Calculated properties

## tetragonal HISr (P4/nmm, tetragonal)
r²SCAN results
incompressibility: 16 GPa

## chalcopyrite AgGaTe2
GGA-PBEsol results
incompressibility: 49 GPa
experiment: bulk modulus = 41.21 GPa (powder)

## tetragonal MoTaW14 (I-42m, tetragonal)
GFN1-xTB (tight binding) results
incompressibility: 275 GPa

## cubic H8Lu3Ti (Pm-3m, cubic)
PET-OMAD-S (machine-learned potential) results
incompressibility: 158 GPa

## tetragonal Al6MoV (P4/mmm, tetragonal), spin-unpolarized
r²SCAN results
incompressibility: 142 GPa

## tetragonal AlGe2LiMg2 (P-4m2, tetragonal)
r²SCAN results
incompressibility: 57 GPa

## Si3C5 (P-43m)
GGA-PBEsol results
incompressibility: 250 GPa

## ZrPtGa (Pnma)
GGA-PBE results
incompressibility: 153 GPa

## tetragonal Ag2CuIn (I-4m2, tetragonal)
r²SCAN results
incompressibility: 102 GPa

## triclinic AgO5Rb3Sn (P-1, triclinic)
r2SCAN+rVV10 results
incompressibility: 37 GPa

## cubic BPbYb3 (Pm-3m, cubic)
r²SCAN results
incompressibility: 49 GPa

## KLiTe (P4/nmm)
PET-OMAD-S (machine-learned potential) results
incompressibility: 20 GPa